Simulation summary

| Compound | Space group | Theory | Sommerfeld coefficient γ [mJ/(mol K²)] | lab value |
|---|---|---|---|---|
| YCu<sub>2</sub> | Imma, orthorhombic | PBEsol with the coupling to phonons | 5.51 | Sommerfeld coefficient 8.19 mJ/(mol K²) (from 1.5 to 300 K, from the heat capacity, on a polycrystal) |
| TlBi<sub>2</sub> | P6/mmm, hexagonal | PBEsol with the coupling to phonons | 7.30 | Sommerfeld coefficient 8.64 mJ/(mol K²) (below 4 K, by relaxation calorimetry, on a polycrystal) |